{"formula": "Ca2BN2Cl", "sg": "R-3m", "xc": "a learned potential, on a structure that the potential relaxed and DFT didn't", "volume by a learned potential, on a structure that it relaxed and DFT didn't [Å³ per atom]": 17.42, "formation energy by a learned potential, on a structure that it relaxed and DFT didn't [eV per atom]": -1.692, "energy above rivals by a learned potential, on a structure that it relaxed and DFT didn't [meV per atom]": 10, "experiment": "Ca2BN2Cl (Pnma): volume = 16.94 Å³/atom (diffraction)"}
{"formula": "FeSb3F18", "sg": "P-3c1", "xc": "a learned potential, on a structure that the potential relaxed and DFT didn't", "volume by a learned potential, on a structure that it relaxed and DFT didn't [Å³ per atom]": 13.23, "formation energy by a learned potential, on a structure that it relaxed and DFT didn't [eV per atom]": -2.394, "energy above rivals by a learned potential, on a structure that it relaxed and DFT didn't [meV per atom]": -14}